When Cu6Ir3Pt in P-6m2 (+1.2% biaxial strain in the (0001) plane) is calculated with PET-OMAD-S (machine-learned potential), the cell volume per atom is 13.0 A^3/atom.
When BaCaSn in Pnma is calculated with DFT-r2SCAN, the cell volume per atom is 38.1 A^3/atom.
We ran DFT-r2SCAN on La₃FeSb₆ in Cmme and found that its cell volume per atom is 29.4 A^3/atom.
When W₂MoS₉ in Cmmm (at 2 GPa) is calculated with DFT-r2SCAN, the cell volume per atom is 26.9 A^3/atom.
We ran PET-OMAD-S (machine-learned potential) on rhombohedral KNbO3 in R3m and found that its cell volume per atom is 12.9 A^3/atom. Measurements on KNbO3 (P4mm) find a volume of 12.98 Å³/atom (diffraction).
We ran DFT-PBEsol on Al3P2Sb in Imm2 and found that its cell volume per atom is 23.0 A^3/atom.
When NbSiBr₈ in C2/m is calculated with r²SCAN+rVV10, the cell volume per atom is 34.1 A^3/atom.
We ran DFT-r2SCAN on DyNiGe₂ in Immm and found that its cell volume per atom is 17.4 A^3/atom. In the lab, it shows a volume of 18.22 Å³/atom (293 K, diffraction).
When NbOF₃ in Cmcm is calculated with r²SCAN+rVV10, the cell volume per atom is 12.8 A^3/atom.
We ran DFT-r2SCAN on Ta₄NiBe in P4/mcc and found that its cell volume per atom is 15.1 A^3/atom.
When Pd in Fm-3m (at 15 GPa) is calculated with PET-MAD-S 1.6 (machine-learned potential), the cell volume per atom is 13.9 A^3/atom. Experiment gives Pd (Fm-3m) at ambient pressure a volume of 14.75 Å³/atom (diffraction).
We ran rev-vdW-DF2 on BN in P6̄m2 (-2% biaxial strain in the (0001) plane) and found that its cell volume per atom is 8.6 A^3/atom. Experiment gives unstrained BN (F-43m) a volume of 5.91 Å³/atom (diffraction).
We ran DFT-r2SCAN on Li2TiP2 in P-3m1 and found that its cell volume per atom is 15.5 A^3/atom.
When K₂MnCl₄ in I2₁2₁2₁ is calculated with r²SCAN+U, the cell volume per atom is 36.1 A^3/atom.
When Be₃CoN₃ in P6₃/mmc is calculated with DFT-r2SCAN, the cell volume per atom is 7.1 A^3/atom.
We ran DFT-r2SCAN on Mg₃Fe₉Cr₄O₂₄ in P1 and found that its cell volume per atom is 10.6 A^3/atom.
We ran GFN1-xTB (tight binding) on 2H-SiC (-0.75% biaxial strain in the (10-10) plane) and found that its cell volume per atom is 11.2 A^3/atom. As measured, unstrained SiC (P63mc) has a volume of 10.34 Å³/atom (diffraction).
We ran DFT-r2SCAN on BaTiF₆ in R3̄m and found that its cell volume per atom is 14.3 A^3/atom.
We ran DFT-r2SCAN on CaMg₂Sb₂ in P3̄m1 and found that its cell volume per atom is 28.5 A^3/atom. When it is measured, the volume is 28.51 Å³/atom (diffraction).
We ran r²SCAN+rVV10 on Tl₂CaHfS₄ in C2/c and found that its cell volume per atom is 24.4 A^3/atom.
We ran DFT-PBEsol on Ti₂Te in C2/m and found that its cell volume per atom is 19.7 A^3/atom.
We ran DFT-r2SCAN on CsGaO₂ in Cmmm and found that its cell volume per atom is 21.4 A^3/atom.
We ran DFT-PBEsol on Nb₂AlC MAX phase and found that its cell volume per atom is 14.3 A^3/atom.
When Yb₂RbTlS₂Se₂ in R3m (1 + 1 superlattice) is calculated with DFT-r2SCAN, the cell volume per atom is 27.4 A^3/atom.
When RbCdICl2 in P4/mbm is calculated with DFT-r2SCAN, the cell volume per atom is 31.7 A^3/atom.
When Ga2AlP3 in Imm2 is calculated with DFT-PBEsol, the cell volume per atom is 20.2 A^3/atom.
We ran DFT-r2SCAN on chalcopyrite CuAlS₂ and found that its cell volume per atom is 18.4 A^3/atom. In experiments on it, the volume is 18.38 Å³/atom (diffraction).
We ran r²SCAN+rVV10 on ZrCu₂Zn in Fm3̄m and found that its cell volume per atom is 14.4 A^3/atom. Measurements on ZrCu2Zn (Fm-3m) find a volume of 14.75 Å³/atom (diffraction).
We ran r²SCAN+rVV10 on K₄AgInTe₄ in I222 and found that its cell volume per atom is 37.0 A^3/atom.
When CuCrF₆ in P1̄ is calculated with DFT-HSE06, the cell volume per atom is 12.9 A^3/atom.
We ran DFT-r2SCAN on Li₃Sc(BO₃)₂ in P3̄ and found that its cell volume per atom is 9.4 A^3/atom. When Li3Sc(BO3)2 (P21/c) is measured, the volume is 9.69 Å³/atom (293 K, diffraction).
When Sr₃SnSe₄ in P4/mmm is calculated with r²SCAN+rVV10, the cell volume per atom is 29.6 A^3/atom.